Values from experiment

[experimental] YF3 (Pnma, along b, 295 K): electronic permittivity = 2.397
[experimental] ScN (Fm-3m): electronic permittivity = 8.3
[experimental] LiF (Fm-3m): electronic permittivity = 1.96